Researchers measured VS (NiAs type, P63/mmc, Z = 2) and found that its volume of the conventional unit cell is 55.89 Å³.
When LuAl2 (Fd-3m, 24 atoms per cell, powder XRD) is measured, the volume of the conventional unit cell is 464.4 Å³.
Researchers measured LiH3CO3 (Pna21, 32 atoms per cell, X-ray diffraction) and found that its volume of the conventional unit cell is 315.5 Å³.
Researchers measured Co2NbGa (L2_1, Fm-3m, Z = 4) and found that its volume of the conventional unit cell is 210.6 Å³.
When Cs2CuO2 (I4/mmm, Z = 2, diffraction) is measured, the volume of the conventional unit cell is 230.3 Å³.
Researchers measured Sc2FeB2Ir5 (P4/mbm, 20 atoms per cell, diffraction) and found that its volume of the conventional unit cell is 266 Å³.
When Bi12GeO20 (body-centred cubic, I23, Z = 2) is measured, the volume of the conventional unit cell is 1044 Å³.
Researchers measured C5H7ON3S2 (P-1, Z = 2, 293 K, diffraction) and found that its volume of the conventional unit cell is 394.3 Å³.
Researchers measured NH4H2PO4 (I-42d, Z = 4, 298 K) and found that its volume of the conventional unit cell is 424.7 Å³.
When PtMo3 (Pm-3n, 8 atoms per cell) is measured, the volume of the conventional unit cell is 124 Å³.
Researchers measured Ge3Bi2O9 (P63/m, 28 atoms per cell, diffraction) and found that its volume of the conventional unit cell is 416 Å³.
When AuCu3 (AuCu3 I type (L1_2), Pm-3m, 4 atoms per cell) is measured, the volume of the conventional unit cell is 52.7 Å³.
Researchers measured NaNbO3 (Pm-3m, 5 atoms per cell, diffraction) and found that its volume of the conventional unit cell is 59.59 Å³.
When YB4 (UB4 type, P4/mbm, Z = 4) is measured, the volume of the conventional unit cell is 204.8 Å³.
Researchers measured N2H16SiC6F4 (P21, Z = 2, 120 K, diffraction) and found that its volume of the conventional unit cell is 478.4 Å³.
When Rb2Mn2S3O12 (P213, 76 atoms per cell, 294 K, diffraction) is measured, the volume of the conventional unit cell is 1066 Å³.
When CeOs4As12 (Im-3, Z = 2, single crystal, 295 K, single-crystal X-ray diffraction) is measured, the volume of the conventional unit cell is 618.3 Å³.
When LiFeMoClO4 (P21/m, 16 atoms per cell, diffraction) is measured, the volume of the conventional unit cell is 240.8 Å³.
When Sb2O3 (Pccn, Z = 4, diffraction) is measured, the volume of the conventional unit cell is 331.3 Å³.
Researchers measured URhIn5 (P4/mmm, 7 atoms per cell, single crystal, 292 K, single-crystal X-ray diffraction) and found that its volume of the conventional unit cell is 158.3 Å³.
Researchers measured CrN (face centred cubic, Fm-3m, Z = 4) and found that its volume of the conventional unit cell is 71.42 Å³.
Researchers measured Mn2Sn (Ni2In type, P63/mmc, 6 atoms per cell) and found that its volume of the conventional unit cell is 91.1 Å³.
Researchers measured CaV4(CoO4)3 (Im-3, 40 atoms per cell) and found that its volume of the conventional unit cell is 395.9 Å³.
When Ir3La7 (D10_2, P63mc, 20 atoms per cell) is measured, the volume of the conventional unit cell is 587.2 Å³.